[experimental] GaPt3 (γ2', GaPt3 type, P4/mbm, 16 atoms per cell): volume of the unit cell = 235.9 Å³, or 14.74 Å³ per atom
[experimental] TiCoO3 (R-3, hexagonal axes, 30 atoms per cell, diffraction): volume of the unit cell = 309.3 Å³, or 10.31 Å³ per atom